Computed values

AgBiSbAs$_{5}$P$_{8}$ (Pnma), temperature: 300 by r²SCAN => r2SCAN BTE 4ph share of heat-carrying phonon scattering at T = 300 K 18 %, phonon mean-free-path at a normalised accumulated thermal conductivity of 0.5 at 300 K (Peierls–Boltzmann equation, r²SCAN) 3.7 nm
OsBe$_{2}$ (Fd$\bar{3}$m) by PBEsol => crystal density 12.16 g/cc, density of states at the Fermi level 0.48 per eV per atom
Li$_{4}$MnZr$_{2}$Br$_{12}$ (Cmmm) by PBEsol, quasi-harmonic to first order => direction-averaged linear CTE at 300 K from PBEsol 36.6 ppm/K, mode-averaged Grüneisen parameter at 300 K calculated with the PBEsol functional 1.22, PBEsol thermal pressure coefficient at 300 K 1.92 MPa/K
β-SO$_{3}$ (P2$_{1}$/c) by r2SCAN+rVV10 => compression modulus 13 GPa
NaCl-type SrTe, (110)-plane biaxial strain: -1.2% by GW (G0W0@PBE) => calculated bandgap energy 2.63 eV; vs measured: unstrained SrTe (Fm-3m): smallest direct gap = 3.6 eV (optical spectroscopy)
1T-HfS$_{2}$ (P$\bar{3}$m1), sheet, 2 monolayers by rVV10 => cleavage energy 0.40 J m-2
NaC$_{8}$ (P6/mmm) by r2SCAN+rVV10 => crystal density 2.10 g/cc, decomposition energy ΔE$_{d}$ (compound minus competing phases) 13 meV/atom, E$_{coh}$ per atom 6.97 eV/atom, density of states at the Fermi level 0.19 per eV per atom
MoCoCu$_{2}$ (P4mm) by PBEsol => calculated bandgap energy 0.00 eV
Ga2SeS (Cm), sheet, 2 layers by PBE+D3 (remark: doubtful) => surface ionization potential 5.47 eV
AgOsO3 (R-3c) by r2SCAN linear response, mean field => mean-field Néel temperature T_N from linear-response theory 755 K
anatase TiO$_{2}$, under 4.5 GPa by GFN1-xTB (tight binding) => lowest zone-center optical phonon frequency (negative if imaginary) 21.15 cm-1
SnSiO4 (I-4) by LDA => calculated bandgap energy 3.21 eV
double perovskite Ba$_{2}$LuSbO$_{6}$ by DD-r2SCANH with spin-orbit coupling => energy by which the lowest direct gap exceeds the band gap with the DD-r2SCANH functional 0.00 eV
Ac$_{2}$FeCrO$_{6}$ (R$\bar{3}$) by r2SCANh => calculated direct gap E$_{g}$^dir 2.66 eV, crystal density 8.83 g/cc
TaNbC2 (P4/nmm), 2 + 2 superlattice by PBEsol => phonon-induced electrical resistivity parallel to the basal plane at 300 K 16.95 μΩ-cm, c-axis electron-phonon resistivity at 300 K 19.64 μΩ-cm, electron-phonon coupling constant λ 0.814, 300 K electron mean free path 4.234 nm
(NO$_{2}$)H$_{2}$F$_{2}$(HF$_{2}$) (C2/m) by the Bethe-Salpeter equation for an X-ray absorption spectrum (on r2SCAN's bands) => N K-edge XANES first-peak cross section (BSE) 15.059 Mb
MgZnTe$_{2}$ (P3m1) by PBEsol (remark: doubtful) => mean atomic volume 30.6 Å^3/atom
SrLuCuSe3 (Cmcm) by r²SCAN => crystal density 6.56 g/cc, decomposition energy ΔE$_{d}$ (compound minus competing phases) -31 meV/atom, E$_{coh}$ per atom 4.69 eV/atom
AgNi4O5 (R-3m) by r²SCAN => crystal density 7.02 g/cc, decomposition energy ΔE$_{d}$ (compound minus competing phases) 26 meV/atom, E$_{coh}$ per atom 4.56 eV/atom
IrI2F2 (Cmmm, #65) by r²SCAN => photon-energy span of the optically clear window above the lowest-lying plasmon mode 0.28 eV, bandwidth of hyperbolic dispersion 0.93 eV, CIE 1976 a,b chroma 8, lightness L* 66, colour coordinate a* -7, b* 4
B1 CaS by r2SCAN+rVV10 => electron band mass 0.42 m_e
Sn$_{4}$SSe$_{5}$Te$_{2}$ (P3m1), (0001)-plane biaxial strain: +3% by PBE+D3(BJ) => N(E) within ~0.4 eV of E$_{F}$ 0.306 states/eV per atom, avg. in-plane stress (+ = tension) 1.988 GPa
B1 ScS, under 4 GPa by PBEsol (remark: without LO-TO splitting) => highest-frequency Γ mode without LO–TO splitting 348 cm-1
Li$_{2}$BaS$_{2}$ (I4/mmm) by r²SCAN => crystal density 3.51 g/cc, E$_{coh}$ per atom 4.06 eV/atom
NiTeSe (P$\bar{3}$m1) by r²SCAN => mean atomic volume 20.7 Å^3/atom
CaGeN$_{2}$ (I$\bar{4}$2d) by r2SCANh => calculated bandgap energy 4.09 eV
Ruddlesden-Popper Sr2ZrO4 (I4/mmm) by r²SCAN (remark: without LO-TO splitting) => highest-frequency Γ mode without LO–TO splitting 595 cm-1
Li$_{3}$Ru$_{2}$CuSi$_{2}$ (R$\bar{3}$m) by PBEsol => crystal density 5.66 g/cc, density of states at the Fermi level 0.20 per eV per atom
B2AsSb (R3m), -0.75% uniaxial strain along [0001] by PBEsol => m$_{h}$* (harmonic average over directions) 0.222 m_e, polycrystalline shear modulus in the Voigt-Reuss-Hill approximation 102.1 GPa, E$_{VRH}$ 239.2 GPa, elastic modulus C$_{11}$ 262.3 GPa, elastic modulus C$_{12}$ 51.68 GPa
ε-Ti$_{2}$N by SevenNet-l3i5 (machine-learned potential) => mean atomic volume 12.4 Å^3/atom; vs measured: volume = 12.37 Å³/atom (diffraction)
AlScIn2N4 (I-4m2) by PET-OMat-S (machine-learned potential) => ΔH$_{f}$ -0.54 eV/atom
TiAu$_{2}$Al (Fm$\bar{3}$m), lattice parameters set to ScAu$_{2}$Al values by WC (remark: doubtful) => average Fermi velocity 4.017 10⁵ m/s